DFT results

| Crystal | Symmetry | System | experimental value | Functional | Calculated band gap [eV] |
|---|---|---|---|---|---|
| Ir3Si | No. 221 | cell parameters taken from Ni3Si | - | PBEsol | 0.00 |
| V2AlC MAX phase | P63/mmc | - | band gap 0 eV (MAX phase, a metal, no gap) | r2SCAN | 0.00 |
| CaNbO3(OH) | No. 4 | - | - | r2SCAN | 3.55 |
| HgAl2Se4 | Fd-3m | - | - | DD-r²SCANH with spin-orbit coupling | 1.44 |
| cubic boron arsenide | No. 216 | (001) plane strained biaxially by -1.5% | unstrained BAs (zincblende, F-43m): band gap 1.82 eV | LDA | 1.00 |
| ordered W0.5Mo0.5Se1.5Te0.5 | No. 156 | - | - | TASK | 0.78 |
| Hf2Zr3Sb4 | No. 193 | - | - | r2SCAN | 0.00 |
| ordered Ba0.45Sr0.55O | No. 123 | start: r²SCAN | - | GW (G0W0 from r²SCAN) | 3.67 |
| RbTl2IBr2 | No. 164 | - | - | HSE06 | 3.35 |
| LuPd3 | Pm-3m | - | band gap 0 eV (a metal, no gap) | AM05 | 0.00 |
| NaLiF2 | P-4m2 | - | - | HSE06 | 8.39 |
| HfSiC2 | No. 156 | - | - | B3LYP | 2.44 |
| SrZrN2 | No. 129 | - | - | HSE06 | 2.35 |
| BiCl3 | Immm | - | - | HSE06 | 2.91 |
| ordered W0.5Mo0.5N | No. 187 | - | - | r2SCAN | 0.00 |
| barium dititanate | No. 12 | - | BaTi2O5 (C2): optical gap 3.4 eV (roughly, at an unstated temperature, from the optical absorption edge, on a single crystal) | HSE06 | 3.37 |